Task: estimate the DFT (PBEsol) result for Ga substituting for Ni in FeCo2Ni in R3m (25% Ga).
Answer: a-axis lattice constant 2.465 Å, c-axis lattice parameter 24.43 Å, ⟨dNN⟩ (dopant site, 12-fold coordination) 2.496 Å and atomic volume change ΔΩ/Ω0 1.135 %

Q: What does r2SCAN meta-GGA give for orthorhombic GaLiSSe in I212121, No. 24?
A: The a-axis lattice constant is 5.657 Å, the unit-cell edge length b is 5.787 Å, the c-axis lattice parameter is 10.54 Å, the ρ_calc is 3.612 g/cc, the mean nearest-neighbor separation is 2.360 Å and the first-shell S bond distance (max.) is 2.448 Å.

Q: What does r2SCAN meta-GGA give for chalcopyrite copper aluminum sulfide?
A: The a-axis lattice constant is 5.296 Å and the c-axis lattice parameter is 10.47 Å.
In the lab, CuAlS2 (I-42d) shows a = 5.323, c = 10.44 Å (chalcopyrite, 298 K).

Q: What does DFT (PBEsol) give for MnPt2Co3 in C2/m (+0.75% uniaxial strain along [010])?
A: The a-axis lattice constant is 8.213 Å, the unit-cell edge length b is 3.694 Å, the c-axis lattice parameter is 5.183 Å, the ρ_calc is 13.87 g/cc, the mean nearest-neighbor separation is 2.566 Å and the shortest Mn–neighbor distance in the first coordination shell is 2.558 Å.

Q: What does r2SCAN meta-GGA give for tetragonal S2SeZn3 in P-4m2, No. 115?
A: The a-axis lattice constant is 3.879 Å and the c-axis lattice parameter is 16.42 Å.

Task: estimate the r2SCAN meta-GGA result for HfSiC2 in P63mc.
Answer: a-axis lattice constant 3.360 Å, c-axis lattice parameter 10.73 Å, ρ_calc 7.303 g/cc and mean nearest-neighbor separation 1.946 Å

Q: What does r2SCAN meta-GGA give for BaSrBi2S5 in Cm?
A: The a-axis lattice constant is 14.46 Å, the unit-cell edge length b is 5.316 Å, the c-axis lattice parameter is 8.480 Å, the ρ_calc is 5.019 g/cc, the mean nearest-neighbor separation is 2.818 Å and the conventional-cell β is 125.4 degrees.

Q: What does r2SCAN meta-GGA give for cubic antiperovskite Ba3OSn?
A: The a-axis lattice constant is 5.465 Å, the ρ_calc is 5.562 g/cc, the mean nearest-neighbor separation is 2.959 Å, the shortest Ba–neighbor distance in the first coordination shell is 2.732 Å and the first-shell Ba bond distance (max.) is 2.732 Å.
Experiment gives Ba3OSn (Pm-3m) a = 5.444 Å (single crystal, 295 K, single-crystal XRD).

Q: What does HSE06 hybrid DFT give for the Br_Te defect in monoclinic Cs2PdSeTe in Cm, No. 8 (site fraction 1/7)?
A: The a-axis lattice constant is 9.052 Å, the unit-cell edge length b is 11.01 Å, the c-axis lattice parameter is 3.997 Å, the ⟨dNN⟩ (dopant site, 2-fold coordination) is 2.919 Å and the atomic volume change ΔΩ/Ω0 is -0.153 %.

Task: estimate the DFT (PBEsol) result for KSb2Se4 in P-1.
Answer: a-axis lattice constant 6.289 Å, unit-cell edge length b 7.055 Å and c-axis lattice parameter 9.386 Å

Task: estimate the vdW-DF2 result for magnesite (magnesium carbonate).
Answer: a-axis lattice constant 4.714 Å and c-axis lattice parameter 15.276 Å
Measurements on it find a = 4.633, c = 15.016 Å (magnesite).

Task: estimate the r2SCAN+D3(BJ) result for trigonal Hf2Se3Te3Ti in P3m1, No. 156 (at a pressure of 1 GPa).
Answer: a-axis lattice constant 3.764 Å, c-axis lattice parameter 19.10 Å, ρ_calc 7.262 g/cc, mean nearest-neighbor separation 2.714 Å, shortest Hf–neighbor distance in the first coordination shell 2.643 Å and first-shell Hf bond distance (max.) 2.863 Å

Q: What does r2SCAN+D3(BJ) give for triclinic C10H12P2O4 in P-1, No. 2?
A: The a-axis lattice constant is 5.491 Å, the unit-cell edge length b is 6.265 Å, the c-axis lattice parameter is 8.854 Å, the ρ_calc is 1.463 g/cc, the mean nearest-neighbor separation is 1.214 Å and the shortest P–neighbor distance in the first coordination shell is 1.411 Å.

Q: What does r2SCAN meta-GGA give for the O_F defect (site 1 of 3) in monoclinic CaF5Pd in C2/c, No. 15 (doped with 10% oxygen)?
A: The a-axis lattice constant is 8.738 Å, the unit-cell edge length b is 6.613 Å and the c-axis lattice parameter is 7.366 Å.

Task: estimate the DFT (PBEsol) result for tetragonal CoMo2Ni in I4/mmm, No. 139.
Answer: a-axis lattice constant 3.696 Å, c-axis lattice parameter 7.394 Å, ρ_calc 10.18 g/cc, mean nearest-neighbor separation 2.613 Å and average distance between Mo and its 12 nearest neighbours 2.614 Å

Task: estimate the r2SCAN+rVV10 result for CaSiN2 in Pbca.
Answer: a-axis lattice constant 5.101 Å, unit-cell edge length b 10.159 Å and c-axis lattice parameter 14.790 Å
Experiment gives it a = 5.123, b = 10.207, c = 14.823 Å (150 K, diffraction, on the paper's own axes).